Sb2S3 (space group C2/m), two-dimensional crystal, N = 2 layers by GLLB-SC -> theoretical band gap 1.99 eV; vs experimental value: bulk Sb2S3 (orthorhombic, Pnma): band gap = 1.7 eV (300 K)
TiSiO4 (space group Cmmm) by PBE -> volume 9.4 Å³/atom
BaFeAlO4 (space group C2) by r2SCAN+U -> largest atomic moment 3.67 μB, magnetisation 0.00 T, lead of parallel spins over the best other order -239.8 meV per magnetic atom
MgRb2SiO4 (space group I-4) by r²SCAN -> density 3.77 g/cm³, cohesive energy 5.05 eV/atom
PbAlBaH (space group P3m1) by r2SCAN+rVV10 -> net magnetic moment 0.00 μB/atom
Pt2CaB2 (space group C2/m), wavelength: 633, thickness: 10 by PBEsol -> yellowness b* -12, chroma C* 12, share of sunlight that a flat surface absorbs 62 %, transmittance of daylight through a film 10 nm thick 69 %, width of the hyperbolic range of photon energy 0.57 eV, contrast of the reflectance between polarisations at 633 nm 8 points
CoBaF4 (space group Cmc2_1) by r²SCAN -> density 5.14 g/cm³, energy above competing phases 15 meV/atom, cohesive energy 4.93 eV/atom; vs experimental value: density = 4.98 g/cm³ (single crystal)
AgNO2 (space group Imm2), start: r²SCAN by GW (G0W0@r2SCAN) -> theoretical band gap 3.57 eV
Sr2GeSe4 (space group Ama2) by r2SCAN+rVV10 -> change of the mean refractive index with pressure 29.31 10⁻³ per GPa, largest stress-optic coefficient 18.05 per TPa, largest acousto-optic figure of merit for longitudinal sound 35.63 10⁻¹⁵ s³/kg, largest Brillouin figure n⁷p²/ρv 822 10⁻⁹ m² s/kg
CuFrF3 (space group C2/c) by r²SCAN -> density 6.01 g/cm³, energy above competing phases 5 meV/atom
GaZn2SbN4 (space group Pna2_1) by r²SCAN -> formation energy -0.17 eV/atom
Heusler InPd2Er by r²SCAN -> density of Er d states at the Fermi level 0.58 per eV per Er atom
AlSb, -0.8% [110] uniaxial strain by GW (G0W0@PBEsol) -> theoretical band gap 1.61 eV; vs experimental value: unstrained AlSb (zincblende, F-43m): band gap = 1.6 eV (0 K)
delafossite InCuO2, 6 GPa by PBE -> volume 13.6 Å³/atom; vs experimental value: InCuO2 (R-3m) at ambient pressure: volume = 13.60 Å³/atom (diffraction)
KI (space group Fm-3m) by PET-OMAD-S (machine-learned potential) -> shear modulus (Hill average) 5.42 GPa, Young's modulus (Hill average) 14.16 GPa, elastic constant C11 27.89 GPa, elastic constant C12 4.42 GPa, elastic constant C44 3.04 GPa, highest zone-centre vibration of the computed cell 100.7 cm⁻¹; vs experimental value: shear modulus = 6.2 GPa (cubic), Young's modulus = 15 GPa (polycrystal, 298 K), C11 = 27.5 GPa (NaCl type, single crystal, 298 K), C12 = 4.26 GPa (rock salt, single crystal), C44 = 3.7 GPa (295 K)
B1 ZrN by r²SCAN -> formation energy -1.94 eV/atom; vs experimental value: formation enthalpy = -368.4 kJ/mol (B1)
LaSBr (space group P2_1/c) by derived from perturbation theory for the dielectric response (r2SCAN) -> difference between the two largest principal indices 0.021
Li2CN2 (space group I4/mmm) by PET-OMAD-S (machine-learned potential) -> volume 11.6 Å³/atom; vs experimental value: volume = 11.78 Å³/atom (diffraction)
In2Mg2S5 (space group P-3m1) by r2SCAN+rVV10 -> net magnetic moment 0.00 μB/atom
AlAs, using the GaAs cell parameters by GW (G0W0@PBE) -> theoretical band gap 2.05 eV; vs experimental value: unstrained AlAs (F-43m): band gap = 2.16 eV (298 K)
calcite-type MgCO3, start: r²SCAN by GW (G0W0@r2SCAN) -> theoretical band gap 9.14 eV
VLi2O3Cl (space group C2/m) by r2SCAN+rVV10 -> formation energy -2.40 eV/atom
PdK2As2 (space group Cmcm) by an optimally tuned hybrid with spin-orbit coupling -> theoretical band gap 1.74 eV
In2Zn (space group Fm-3m) by r²SCAN -> lowest optical phonon at the zone centre (negative if imaginary) 100.8 cm⁻¹, electron-phonon coupling constant λ 0.569, electrons' mean free path at 300 K 11.25 nm